DFT results

Task: estimate the DFT-HSE06 result for K2CdBiH [No. 11].
Answer: calculated least direct gap 1.17 eV, calculated band gap with spin-orbit coupling 0.79 eV and calculated least direct gap with spin-orbit coupling 0.84 eV

Q: What does DFT-r2SCAN give for Ca2VO3(AsO4) [Cm]?
A: The calculated least direct gap is 4.08 eV.

Task: estimate the r2SCAN0 result for α-GeSe [No. 62].
Answer: calculated least direct gap 2.18 eV
In the lab, GeSe (Pnma) shows a smallest direct gap of 1.21 eV (orthorhombic layered, 300 K, photoreflectance).

Task: estimate the DFT-HSE06 result for AgC4PN4F2 [No. 57].
Answer: calculated least direct gap 5.40 eV and calculated band gap with spin-orbit coupling 5.31 eV